Simulation summary

At the r2SCAN level, the (10-1) face of Dy-U-Ru compound Dy3U2Ru4 in C2/m shows an E_vac − EF of 2.85 eV.
In the lab, HgSe (F-43m) shows a highest zone-centre phonon of 132 cm⁻¹ (far-infrared reflectivity). At the PET-OMAD-S+D3(BJ) (machine-learned potential) level, mercuric selenide in Pnma (remark: doubtful: it relaxed to a cell whose proportions differ from the given one's by over 8%; without LO-TO splitting) shows an ω_max(Γ) of 193 1/cm.
According to LDA, a sheet of Hf3ZrS8 in R-3m (1 layer) has an energy of cleavage of 0.20 J m⁻².
According to r2SCAN, the Tm-Mg-Al compound Tm3Mg2Al2 in Cmmm has a bare conduction-electron plasma energy Ep of 3.44 eV, a minimum Drude plasma frequency over polarization directions of 2.62 eV, a lowest plasmon frequency of 13.35 eV, a negative of the ratio of the real to the imaginary part of the permittivity at 633 nm of 0.17, a total solar absorptance of an opaque surface of 40 % and a light transmittance τv of a 10 nm layer of 27 %.
According to r2SCAN+rVV10, Mn2SiTe4 in Pnma has a compression modulus of 42 GPa.
At the r2SCAN level, the Sr-Ag-Al compound SrAg5Al7 in Imm2 shows a bare conduction-electron plasma energy Ep of 4.77 eV, a minimum Drude plasma frequency over polarization directions of 4.50 eV, a lowest plasmon frequency of 12.27 eV, a negative of the ratio of the real to the imaginary part of the permittivity at 633 nm of 0.27, a total solar absorptance of an opaque surface of 33 % and a light transmittance τv of a 10 nm layer of 14 %.
According to r2SCAN, the Ba-Ag-In compound BaAg2In5 in Immm has a L* value of 88, a redness (a*) of 0.00, a b* value of 4 and a chroma (C*ab) of 4.
According to HSE06, the (010) surface of Si2NCl5 in P21/c (ending in Cl over Cl and Cl, from the bulk band edges) has a surface EA of 1.61 eV.
At the r2SCAN level, the potassium zinc hydride K3ZnH5 in I4/mcm shows a second-order elastic constant C11 of 29.9 GPa, a second-order elastic constant C12 of 9.4 GPa, a second-order elastic constant C13 of 12.0 GPa, a second-order elastic constant C33 of 38.5 GPa, a second-order elastic constant C44 of 15.0 GPa and a second-order elastic constant C66 of 13.7 GPa.
At the r2SCAN level, the zirconium sulfide Zr2S in Pnma shows a 4d orbital population per Zr atom (occupied states) of 3.2, a normalized first moment of the occupied Zr 4d projected density of states about EF of -2.10 eV, a 3p orbital population per S atom (occupied states) of 4.4 and a normalized first moment of the occupied S 3p projected density of states about EF of -5.92 eV.
According to r2SCAN+rVV10, H2Te2S4 in P1 has a volume of 22.5 Å³/atom.
At the HSE06 level, KSbO3 in R-3 shows a calculated electronic band gap of 4.72 eV.
At the HSE06 with spin–orbit coupling level, negative charge carriers (e⁻) in scheelite-type silver pertechnetate shows a (S²σ/τ)_max at T = 300 K of 8.9 ×10¹⁰ W/(m K² s), a (S²σ/τ)_max at T = 600 K of 19 ×10¹⁰ W/(m K² s) and a (S²σ/τ)_max at T = 900 K of 27 ×10¹⁰ W/(m K² s).
According to OFR2, the Ta-Nb-V-Cr compound TaNbV2Cr2 in Imm2 (1/1 superlattice) has a volume of 14.1 Å³/atom.
According to r2SCAN, SnGe7Si4 in P3m1 has a lowest zone-centre optic mode frequency (negative when imaginary) of 42.93 1/cm.
At the rVV10 level, Si7C5Ge2 in R3m shows a density of states N(E) averaged over approximately EF ± 0.4 eV of 0.207 states/eV per atom.
When CsO4Br (I41/amd) is measured, the volume is 20.42 Å³/atom (diffraction). At the r2SCAN-L level, CsO4Br in F-43m shows a volume of 22.1 Å³/atom.
According to r2SCAN, aluminum orthophosphate in C2 has a second-order elastic constant C46 of 0.6 GPa.
At the HSE06 level, O on C's site next to a vacancy of C in 3C-SiC in F-43m shows a binding energy (Fermi energy at the valence band edge, isolated defects minus complex) of -1.61 eV, a binding energy (Fermi energy at mid-gap, isolated defects minus complex) of -0.09 eV, a binding energy (Fermi energy at the conduction band edge, isolated defects minus complex) of 2.16 eV and a binding energy (neutral defects, isolated defects minus complex) of 2.16 eV.
According to mBEEF, the Sr-Mg compound Sr5Mg in P-62m has a calculated electronic band gap of 0.00 eV.
According to r2SCAN, amorphous Fe79P21 (remark: a learned potential made the glass) has a specific heat capacity in the harmonic approximation at 100 K of 0.251 J/(g K), a specific heat capacity in the harmonic approximation at 150 K of 0.346 J/(g K), a specific heat capacity in the harmonic approximation at 200 K of 0.398 J/(g K), a specific heat capacity in the harmonic approximation at 250 K of 0.427 J/(g K), a specific heat capacity in the harmonic approximation at 300 K of 0.445 J/(g K) and a specific heat capacity in the harmonic approximation at 400 K of 0.465 J/(g K).
According to HSE06, a pair made of Li in an interstitial position and the Hf vacancy in monoclinic hafnium dioxide in P21/c (remark: the host may rearrange around v_Hf–Li_i(+2); a lower state of v_Hf–Li_i(+2) may be missing; the host may rearrange around v_Hf–Li_i(+1)) has a charge-state transition level (+1/+2) referenced to the VBM of 0.26 eV and a charge-state transition level (+1/+2) under the CBM of 5.43 eV.
At the r2SCAN+rVV10 level, a rhombohedral Ni3Se2 (10-11)/rhombohedral PdCoO2 (01-12) junction shows a work of separation of 1.38 J m⁻², a minimum interfacial distance of 1.93 Å and a work function of the film minus that of the substrate of -0.434 eV.
According to r2SCAN with HSE06 band edges, the Al vacancy in orthorhombic yttrium orthoaluminate (growth conditions giving the lowest defect formation energy) has a defect formation energy with EF halfway between the VBM and CBM of -0.54 eV.
At the r2SCAN level, the magnesium aluminum silicide MgAl2Si6 in Pm shows a volume of 20.4 Å³/atom.
According to HSE06, the lanthanum nickel oxide LaNi2O4 in I41/a has a calculated width of the largest electronic gap close to EF of 0.466 eV, a calculated HOMO-LUMO gap of 0.032 eV and a maximum local spin moment of 0.516 μ_B.
At the HSE06 level, zinc blende SiSn (+1.5% equibiaxial strain in (111)) shows a calculated electronic band gap of 0.78 eV.
According to r2SCAN with HSE06 band edges, the ZrNi2Si2/ZnO (10-10) contact (remark: this method failed its lab check) has a Schottky barrier Φn of -0.11 eV and a Schottky barrier Φp of 2.61 eV.
As measured, VCoSi (Pnma) has a volume of 12.23 Å³/atom (293 K, diffraction). At the LDA level, the vanadium cobalt silicide VCoSi in R-3m shows a volume of 12.9 Å³/atom.
At the r2SCAN+rVV10 level, hydrohalite (NaCl·2H2O) shows a formation energy from the elements of -1.33 eV atom⁻¹.
According to r2SCAN+rVV10, CrW2Te2Se4 in Pc (600 K) has a phonon frequency below which 50% of the heat is carried for a grain size of 100 nm of 71 1/cm and a phonon frequency below which 90% of the heat is carried for a grain size of 100 nm of 111 1/cm.
At the r2SCAN level, the copper cadmium oxide CuCdO2 in I41/amd shows a calculated electronic band gap of 0.84 eV.